Calculated properties

DFT-PBEsol predicts that AlBP2 (space group P-4m2) (-1.5% biaxial strain in the (110) plane) has a lattice constant a of 3.466 Å, a lattice constant c of 5.136 Å, a density of 2.686 g/cm³, a mean distance to the nearest neighbour of 2.098 Å, a shortest distance from Al to its first shell of neighbours of 2.296 Å and a longest distance from Al to its first shell of neighbours of 2.296 Å. DFT-PBEsol predicts that GeSiO4 (space group P-421m, tetragonal) has a lattice constant a of 4.319 Å, a lattice constant c of 5.596 Å, a density of 5.240 g/cm³, a mean distance to the nearest neighbour of 1.801 Å and a shortest distance between two atoms of 1.784 Å. r2SCAN+D3(BJ) predicts that HgBr (space group I4/mmm) has a lattice constant a of 4.643 Å, a lattice constant c of 11.29 Å, a density of 7.652 g/cm³, a mean distance to the nearest neighbour of 2.588 Å, a shortest distance from Hg to its first shell of neighbours of 2.588 Å and a longest distance from Hg to its first shell of neighbours of 2.592 Å. Measurements on HgBr (I4/mmm) find a = 4.65, c = 11.1 Å and a density of 7.51 g/cm³. DFT-PBEsol gives Na (space group Im-3m, cubic) a lattice constant a of 4.171 Å, a density of 1.052 g/cm³ and a mean distance to the nearest neighbour of 3.612 Å. When Na (Im-3m) is measured, a = 4.225 Å (bcc, at low temperature) and the density is 0.97 g/cm³ (β, bcc, 293 K). DFT-PBEsol gives α-rhombohedral B (at 2.5 GPa) a lattice constant a of 4.854 Å, a lattice constant c of 12.45 Å, a density of 2.544 g/cm³, a mean distance to the nearest neighbour of 1.715 Å, a shortest distance from B to its first shell of neighbours of 1.660 Å and a longest distance from B to its first shell of neighbours of 1.975 Å. When B (α-rhombohedral, R-3m) at ambient pressure is measured, a = 4.908, c = 12.567 Å. When B (β-rhombohedral, R-3m) at ambient pressure is measured, the density is 2340 kg/m³. DFT-PBEsol predicts that TaNbRu2 (space group P4/mmm) has a lattice constant a of 3.029 Å, a lattice constant c of 6.788 Å, a density of 12.69 g/cm³ and a mean distance to the nearest neighbour of 2.697 Å. DFT-PBEsol predicts that HfTiC (space group R3m, rhombohedral) has a lattice constant a of 3.166 Å, a lattice constant c of 14.90 Å, a density of 9.181 g/cm³ and a mean distance to the nearest neighbour of 2.156 Å. DFT-PBE gives In4AlGa3P6As2 (space group Pm, monoclinic) (-1.6% biaxial strain in the (001) plane) a lattice constant a of 6.965 Å, a lattice constant b of 4.023 Å, a lattice constant c of 13.75 Å, a density of 4.510 g/cm³, a mean distance to the nearest neighbour of 2.454 Å and a shortest distance from Ga to its first shell of neighbours of 2.378 Å. DFT-PBEsol gives WMoN (space group R3m, rhombohedral) a lattice constant a of 2.873 Å, a lattice constant c of 14.90 Å, a density of 13.75 g/cm³ and a mean distance to the nearest neighbour of 2.139 Å. DFT-PBEsol gives zinc-blende ZnSe (space group F-43m, cubic) (+1% biaxial strain in the (111) plane) a lattice constant a of 5.656 Å, a density of 5.300 g/cm³, a mean distance to the nearest neighbour of 2.441 Å, a shortest distance from Se to its first shell of neighbours of 2.441 Å, a longest distance from Se to its first shell of neighbours of 2.452 Å and a strain normal to the (111) plane of -0.653 %. As measured, unstrained ZnSe (F-43m) has a = 5.668 Å (300 K). As measured, unstrained ZnSe (zincblende, F-43m) has a density of 5.27 g/cm³. DFT-r2SCAN predicts that rhombohedral LaAlO3 (space group R-3c) (at 6 GPa) has a lattice constant a of 5.313 Å, a lattice constant c of 12.98 Å, a density of 6.715 g/cm³, a mean distance to the nearest neighbour of 2.010 Å, a shortest distance from Al to its first shell of neighbours of 1.882 Å and a longest distance from Al to its first shell of neighbours of 1.882 Å. As measured, LaAlO3 (perovskite, R-3c) at ambient pressure has a = 3.778 Å (pseudocubic one-formula cell) and a density of 6.532 g/cm³ (from unit-cell volume). DFT-r2SCAN predicts that HfZrNbN3 (space group I4mm, tetragonal) has a lattice constant a of 3.178 Å and a lattice constant c of 13.64 Å.